With DFT-HSE06, we obtain for LiScS2 (R-3m) a computed min. direct gap of 3.64 eV, a ρ of 2.71 g/cm³ and a ΔE vs. competing phases of -79 meV per atom.
With DFT-r2SCAN, we obtain for Nb6WAl (Amm2) an imaginary part of the dielectric constant due to interband transitions at 3 eV of 17 and an imaginary part of the dielectric constant due to interband transitions at 5 eV of 14.
With DFT-HSE06, we obtain for Sc4V2O9 (P-3c1) an E_f of -3.37 eV atom⁻¹.
With r2SCAN+rVV10, we obtain for C14H28Cu2O20 (P-1) a total magnetic moment per atom of 0.02 μB/atom.
With DFT-HSE06, we obtain for hydrogen in an interstitial position (H_i) in Ca2BiO2(AsO4) (Cmc21) a (1-/1+) defect level above the top of the valence band of 3.12 eV and a (1-/1+) defect level below the bottom of the conduction band of 1.41 eV.
With DFT-r2SCAN, we obtain for ordered Mg0.5Zn0.5S (Pmc21) (at T = 300 K) a frequency below which phonons contribute 50% of κL of 50 cm⁻¹ and a frequency below which phonons contribute 90% of κL of 128 cm⁻¹.
Calculations on Pt3GaB (R32) with DFT-r2SCAN yield a C_abs/V of a small sphere in water (400–700 nm) of 17 μm²/μm³ and a C_abs/V of a small sphere in water (700–1350 nm) of 4.3 μm²/μm³.
With HSE06 + SOC, we obtain for free holes in alpha-mercury(II) iodide a highest power factor normalised by the relaxation time at 300 K with a Seebeck coefficient of magnitude no less than 100 microvolts per K of 3.0 ×10¹⁰ W/(m K² s) and a highest power factor normalised by the relaxation time at 600 K with a Seebeck coefficient of magnitude no less than 100 microvolts per K of 12 ×10¹⁰ W/(m K² s).
Measurements on WSnO4 (P213) find a highest zone-centre phonon of 955.8 cm⁻¹ (Raman and infrared spectroscopy). Calculations on cubic WSnO4 with CHGNet 0.3.0 (machine-learned potential) (remark: without LO-TO splitting) yield a highest phonon wavenumber at q = 0 (without LO–TO splitting) of 865 cm⁻¹.
With r2SCAN+rVV10, we obtain for La8Sb3P3 (C2) a total spin magnetic moment with spin-orbit coupling of 0.68 μB per formula unit.
With DFT-r2SCAN, we obtain for Sr2YPd4Sn3 (P-4m2) a Fermi-level DOS including spin-orbit effects of 0.46 per eV per atom.
Calculations on cubic RhSi(110)/cubic KTaO3(110) with r2SCAN+rVV10 yield a shortest interatomic distance across the interface of 1.65 Å and an interfacial dipole shift of 1.21 eV.
Calculations on NaTcBr5 (C2/c) with r2SCAN+rVV10 yield a mean net atomic charge of Na from Bader analysis of 0.89 e, a mean net atomic charge of Tc from Bader analysis of 1.40 e and a mean net atomic charge of Br from Bader analysis of -0.46 e.
With r2SCAN+rVV10, we obtain for F-43m AlSb(110) on Fm-3m HfO2(110) an ideal work of separation of 1.32 J/m^2, a shortest interatomic distance across the interface of 1.76 Å and an interfacial dipole shift of 2.57 eV.
With r2SCAN+rVV10, we obtain for niobium oxide triiodide (C2) (at T = 600 K) a lattice component of thermal conductivity (κl) of 1.5 W/m·K, an isotopically pure κph of 1.5 W/m·K, a κL at 100 nm grain size of 1.4 W/m·K, a phonon thermal diffusivity Dph of 1.1 mm²/s, a heat capacity at constant volume (Cv) of 1.29 MJ/(m³ K) and a heat-capacity-weighted anharmonic phonon linewidth as a percentage of frequency of 4.3.
Calculations on Sc8Te3Se9 (C2) with DFT-HSE06 yield a computed direct gap Eg,dir of 1.224 eV.
Calculations on magnesium manganite (Cc) with r2SCAN+U yield a 3d-projected electron count per Mn site in the occupied bands of 4.9, a DOS-weighted average of E − E_VBM over occupied Mn 3d states of -3.99 eV, a 2p-projected electron count per O site in the occupied bands of 5.2 and a DOS-weighted average of E − E_VBM over occupied O 2p states of -4.03 eV.
With DFT-HSE06, we obtain for Al on Mg's site next to N on O's site in MgO (Fm-3m) (remark: Al_Mg–N_O(+4) may not be converged) a binding energy Eb (energy released on pairing) for Al_Mg^{•} + N_O^{•••} → (Al_Mg–N_O)^{••••} of -0.60 eV.
Calculations on aluminium sulphide (R-3c) with a thermal average over PBEsol's bands (fitted to HSE06's) yield a hole conductivity effective mass (HSE06 bands) of 0.849 m_e.
Calculations on Ba2SrBiO5 (Cmc21) with DFT-r2SCAN yield a K0 of 71 GPa.
Experiment gives NaPdPS4 (I4/mcm) a volume of 23.33 Å³/atom (diffraction). Calculations on NaPdPS4 (I4/mcm) with HSE12 yield an atomic volume of 24.3 A^3/atom.
Calculations on Hg3O2Cl2 (P21/c) with r2SCAN + SOC (remark: The undoped crystal's own electrons and holes change the coefficient by 10 μV/K or more up to 10¹⁹ per cm³ at 600 K and up to 10²⁰ at 900 K, and the second set's often at heavier doping and lower temperature too. Those values, of which some even have their sign reversed, hang on the gap, and on giving electrons and holes the same relaxation time. r2SCAN usually makes a gap too narrow. HSE06 gives these bands a gap of 1.29 eV) yield an intrinsic conductivity normalised by the relaxation time τ at 300 K of 0.00012 ×10¹⁸ per Ω m s, an intrinsic conductivity normalised by the relaxation time τ at 600 K of 0.058 ×10¹⁸ per Ω m s and an intrinsic conductivity normalised by the relaxation time τ at 900 K of 0.56 ×10¹⁸ per Ω m s.
With DFT-HSE06, we obtain for CsCaInCl6 (P312) a computed min. direct gap of 5.38 eV and a computed E_gap with SO coupling of 5.34 eV.
Calculations on C8H6Br2Cu2N4 (P21/c) with r2SCAN+rVV10 yield a Pugh's ratio B/G of 3.09, a longitudinal wave velocity of 3.27 km s⁻¹, a transverse acoustic velocity of 1.55 km s⁻¹, an average elastic wave velocity vm of 1.75 km s⁻¹, a Debye temp. of 226 K and a κph,min of 0.67 W/m·K.
Calculations on CrNb (Pm-3m) (on the lattice of TiNb) with mBEEF yield a computed Eg of 0.00 eV.
Calculations on LaRhGe2 (Immm) with DFT-r2SCAN yield a lanthanum 5d density of states at the Fermi energy per eV per lanthanum atom of 0.40, a lanthanum 4f density of states at the Fermi energy per eV per lanthanum atom of 0.060, a rhodium 4d density of states at the Fermi energy per eV per rhodium atom of 0.35, a germanium 4s density of states at the Fermi energy per eV per germanium atom of 0.019 and a germanium 4p density of states at the Fermi energy per eV per germanium atom of 0.26.
With DFT-PBEsol, we obtain for Ni3B4 (Immm) a ρ of 6.74 g/cm³, a ΔE vs. competing phases of 154 meV per atom and an electronic DOS g(EF) of 0.42 per eV per atom.
With r2SCAN+rVV10, we obtain for Th7Te12 (P-6) a μ0M of 0.003 T and a degree of spin polarisation at the Fermi energy of 18 %.
With r2SCAN with HSE06 band edges, we obtain for Be on Si's site in Cu2BeSiSe4 (I-42m) (remark: further charges may be stable) an acceptor ionization energy (1-/0) of 0.12 eV, a (1-/0) defect level below the bottom of the conduction band of 1.58 eV, a (2-/1-) defect level above the top of the valence band of 0.50 eV and a (2-/1-) defect level below the bottom of the conduction band of 1.21 eV.
Calculations on C7H11NO8Sr (P-1) with r2SCAN+rVV10 yield a Pugh's ratio B/G of 2.51, a longitudinal wave velocity of 4.84 km s⁻¹, a transverse acoustic velocity of 2.47 km s⁻¹, an average elastic wave velocity vm of 2.76 km s⁻¹, a Debye temp. of 394 K and a κph,min of 1.2 W/m·K.
With DFT-PBEsol, we obtain for MgTi4InN2 (P-6m2) a near-Fermi-level density of states (DOS, window half-width ≈ 0.4 eV) of 0.570 states/eV per atom.
Calculations on RbBiO2 (C2/c) with r2SCAN+D3(BJ) yield an E_f of -1.50 eV atom⁻¹.